* orthorhombic BeClF (No. 36): r2SCAN enthalpy of formation -2.57 eV atom⁻¹
* NiAs-type TiAs: PBEsol Debye temperature ΘD from the average sound velocity 436.8 K
* CuFe3O6 (Pc): r2SCAN calculated Eg^dir 0.57 eV
* spinel ZnAl2Se4: HSE06+D3 volume 20.4 Å³/atom; vs measured: ZnAl2Se4 (I-4): volume = 23.58 Å³/atom (diffraction)
* tetragonal Zn2SeCl2 (No. 115): G0W0@r2SCAN (with r2SCAN's spin-orbit coupling added) calculated G0W0+SOC direct band gap 3.53 eV, calculated difference between the direct and fundamental band gaps (G0W0+SOC) 0.00 eV
* tetragonal GaAl2P2As (No. 119): LDA lowest q = 0 optical phonon frequency ν_opt (minus sign if imaginary) 93.62 cm-1
* orthorhombic KLiPtS3 (potassium lithium platinum sulfide) (No. 63): r2SCAN calculated Eg^dir 0.65 eV
* orthorhombic La2MoO6 (lanthanum molybdenum oxide) (No. 68): PBE ρ 5.67 g/cc, energy of cohesion 6.67 eV atom⁻¹
* EuAl2Sb2O7 (R32): r2SCAN modulus of rigidity (G) 28 GPa, Young modulus 73 GPa
* monoclinic KPH2 (No. 11): r2SCAN+rVV10 calculated Eg^dir 2.74 eV
* white tin (Sn), +1.5% (001) biaxial strain: PBEsol volume 27.4 Å³/atom; vs measured: unstrained Sn (I41/amd): volume = 27.05 Å³/atom (diffraction)
* KCN4 (C2/m): HSE06+D3 enthalpy of formation -0.14 eV atom⁻¹
* tetragonal Sr2ZrRuO6 (strontium zirconium ruthenium oxide) (No. 87): LDA average DOS within approximately ±0.4 eV of the Fermi level 0.331 states/eV per atom, degree of spin polarisation around EF -42.43 %, maximum spin magnetic moment on a single atom 1.310 Bohr magnetons
* cubic CaYSn6 intermetallic (No. 225): isotropic Eliashberg theory in PBEsol superconducting critical temperature Tc from the isotropic Eliashberg equations 3.0 K
* Al2AsSb (P-4m2), +2.4% uniaxial strain along [001], other dimensions held: PBEsol mean nearest-neighbour distance 2.555 Å, shortest As–X distance (X in the first shell) 2.522 Å, longest center-to-vertex distance in the As coordination polyhedron 2.522 Å
* SrLaCoO4 (P21): r2SCAN+U ρ 6.18 g/cc
* trigonal FeCoAl intermetallic (No. 164): r2SCAN ρ 6.68 g/cc, decomposition energy (negative if stable) 87 meV/atom, energy of cohesion 4.61 eV atom⁻¹, N(EF) 0.58 per eV per atom
* face-centered tetragonal In, P = 1 GPa: AM05 in-plane ρλ product 6.529 10⁻¹⁶ Ω m², bulk resistivity × MFP, c direction 7.360 10⁻¹⁶ Ω m²
* orthorhombic NaBiO3 (sodium bismuth oxide) (No. 62): the learned potential PET-MAD, at its own relaxed structure and not DFT's volume per atom (ML potential) 12.92 Å³/atom, ΔE above competing phases (ML potential) 40 meV/atom; vs measured: NaBiO3 (R-3): volume = 14.31 Å³/atom (diffraction)
* tetragonal NiRuAl2 intermetallic (No. 123): PET-OMat-S (machine-learned potential) elastic constant C44 104.7 GPa, isotropic Poisson ratio (VRH) 0.262, longitudinal wave speed cL in a polycrystal 6.588 km/s, shear sound speed (polycrystalline) 3.744 km/s, Debye temperature ΘD from the average sound velocity 528.8 K
* tetragonal La2CuZn4 intermetallic (No. 129): r2SCAN ρ 7.00 g/cc, decomposition energy (negative if stable) 129 meV/atom, energy of cohesion 2.75 eV atom⁻¹, N(EF) 0.69 per eV per atom
* Sn3Si5 (P-4m2): GFN1-xTB (tight binding) volume 25.7 Å³/atom
* tetragonal ZrTaC2 (zirconium tantalum carbide) (No. 123): r2SCAN (remark: doubtful: it includes the strain energy of another functional's geometry) ΔE_mix vs. Fm-3m ZrC and Fm-3m TaC -2.716 meV/atom
* nitratine (NaNO3) (No. 167): revPBE enthalpy of formation -1.00 eV atom⁻¹; vs measured: formation enthalpy = -111.54 kcal/mol, or -0.96737 eV/atom (soda niter, 298 K)
* tetragonal MnFe3 intermetallic (No. 123): r2SCAN ρ 7.60 g/cc, decomposition energy (negative if stable) 79 meV/atom, energy of cohesion 4.23 eV atom⁻¹, N(EF) 0.75 per eV per atom
* orthorhombic ScSiH (No. 63): r2SCAN phonon-limited resistivity at 300 K along the most conductive direction (r2SCAN) 13.49 μΩ·cm, resistivity anisotropy ρ_max/ρ_min (r2SCAN) 2.06, phonon contribution to the resistivity at 77 K (Ziman formula, r2SCAN meta-GGA) 1.89 μΩ·cm, r2SCAN phonon-limited TCR at 300 K 0.454 % per K, Drude mean free time of electrons at 300 K from the r2SCAN functional 20.2 fs, unscreened plasma frequency ωp from the r²SCAN functional 3.54 eV
* orthorhombic Ca3Cu3ZnAl intermetallic (No. 36): r2SCAN ρ 4.02 g/cc, decomposition energy (negative if stable) 45 meV/atom, energy of cohesion 3.06 eV atom⁻¹, N(EF) 0.59 per eV per atom
* cubic InPF6 (No. 225): PBE volume 22.6 Å³/atom
* rhombohedral Mg2AlTaO6 (magnesium aluminum tantalum oxide) (No. 146): r2SCAN+rVV10 enthalpy of formation -3.17 eV atom⁻¹
* orthorhombic Cs2RbAgTe2 (cesium rubidium silver telluride) (No. 63): r2SCAN volume 45.5 Å³/atom
* rhombohedral Mg2TiGeO6 (No. 146), uniaxial [0001] strain of +0.5%: LDA lattice parameter a 4.968 Å, unit-cell edge length c 13.68 Å, ρ 4.517 g/cc, mean nearest-neighbour distance 1.890 Å, shortest Mg–X distance (X in the first shell) 2.016 Å, longest center-to-vertex distance in the Mg coordination polyhedron 2.149 Å
* tetragonal CaCO (No. 107): PBE average DOS within approximately ±0.2 eV of the Fermi level 0.465 states/eV per atom, average electron speed at the Fermi level 4.567 10⁵ m/s